Computed values

Calculations on rutile-type RhO₂ (in the IrO₂ lattice) with MACE-MPA-0 (machine-learned potential) yield a min. optical phonon freq. at Γ (imag. as negative) of 116.1 cm-1.
Calculations on Si3P4 (space group I-42m) (no spin) with r²SCAN yield a density of 2.59 g cm⁻³ and an E_coh per atom of 4.09 eV/atom.
Calculations on potassium platinum arsenide (K₂PtAs₂) (space group Cmcm) with optB86b-vdW yield a ΔHf of -0.52 eV/atom.
Calculations on TlCl2 (space group R3m) with r2SCAN+rVV10 yield a net magnetic moment μ of 0.00 Bohr magnetons per atom.
With PBEsol, we obtain for YNi2Si2 (space group I4/mmm) a cell volume per atom of 14.6 Å³/atom. Experiment gives YNi2Si2 (I4/mmm) a volume of 14.97 Å³/atom (diffraction).
Calculations on sodium zirconium oxide (Na₆ZrO₅) (space group I4mm) with HSE06 yield a ΔHf of -1.92 eV/atom.
With r²SCAN, we obtain for mercury platinum oxide (Hg₂Pt₃O₈) (space group C2/m) a cell volume per atom of 13.3 Å³/atom.
With r2SCAN+rVV10, we obtain for TlB3O5 (space group P212121) a G of 18 GPa and an E-modulus of 47 GPa.
Calculations on Pt₂Al₃ intermetallic (space group P-3m1) ((0001) biaxial strain, ε = -3%) with PBEsol yield a strain energy of 27.06 meV/atom and a mean biaxial stress (tension positive) of -9.485 GPa.
Calculations on Rb₄KNaAu₂O₂ (space group P4/mmm) (superlattice, 1/1 stacking) with PBEsol yield a mh* (harmonic average over directions) of 1.449 m0, a VRH shear modulus G of 11.62 GPa, a Hill Young's modulus EH of 29.20 GPa, a second-order elastic constant C11 of 42.33 GPa, a second-order elastic constant C12 of 6.08 GPa and a second-order elastic constant C13 of 8.92 GPa.
With GLLB-SC, we obtain for a sheet of Ga2TeSe a calculated minimum direct band gap of 2.110 eV.
Calculations on rubidium mercury tin fluoride (Rb₂Hg₃Sn₂F₁₂) (space group C2/m) with r2SCAN+rVV10 yield a calculated band-gap energy of 2.77 eV.
With PBE, we obtain for InN (space group P63/mmc) a B0 of 148 GPa. As measured, InN (P63mc) has a bulk modulus of 125.5 GPa (powder, x-ray diffraction in a diamond-anvil cell).
With PET-OMat-S (machine-learned potential), we obtain for PbCd2SSe2 (space group Imm2) a min. optical phonon freq. at Γ (imag. as negative) of 25.81 cm-1.
Calculations on calcium gallium sulfide (CaGa₂S₄) (space group Fddd) with r2SCAN, of the electrons alone, at long wavelengths yield a n of 2.278 and a birefringence of 0.233.
Calculations on molybdenum arsenide (MoAs₂) (space group Cmc2₁) with r²SCAN yield a cell volume per atom of 17.1 Å³/atom. Measurements on MoAs2 (C2) find a volume of 16.77 Å³/atom (diffraction).
With MACE-MPA-0 (machine-learned potential), we obtain for hafnium niobium carbide (HfNbC₂) (space group R-3m) (in the HfZrC₂ lattice) a min. optical phonon freq. at Γ (imag. as negative) of 82.56 cm-1.
Calculations on nickel beryllium phosphide (Ni₅Be₄P) (space group R-3m) with r²SCAN yield a density of 6.58 g cm⁻³, an energy relative to the most stable decomposition products of 44 meV/atom, an E_coh per atom of 4.61 eV/atom and a density of states at the Fermi level of 0.38 per eV per atom.
Calculations on orthorhombic KNbO₃ with r2SCAN+rVV10 yield a density of 4.65 g cm⁻³ and an E_coh per atom of 6.08 eV/atom. Measurements on KNbO3 (Amm2) find a density of 4.59 g/cm³ (298 K).
Calculations on tetragonal TlInSe₂ with PBEsol yield a min. optical phonon freq. at Γ (imag. as negative) of 18.67 cm-1.
Calculations on NaPbLaI₃Br₃ (space group P3) with PBE yield a cell volume per atom of 40.8 Å³/atom.
Calculations on MgPdAs (space group I4/mmm) with r²SCAN yield a hyperbolic bandwidth of 0.00 eV, a CIELAB chroma C*ab of 10, a lightness index L* of 69, a CIELAB red–green component of 10, a CIE b* of -3 and a minimum plasma energy over polarizations of 3.09 eV.
With r²SCAN, we obtain for scandium carbide (Sc₂C) (space group R-3m) a B0 of 86 GPa.
Calculations on Li7Ni2Rh5B4 (space group C2/m) with r²SCAN yield a density of 5.65 g cm⁻³, an energy relative to the most stable decomposition products of 50 meV/atom, an E_coh per atom of 4.36 eV/atom and a density of states at the Fermi level of 0.23 per eV per atom.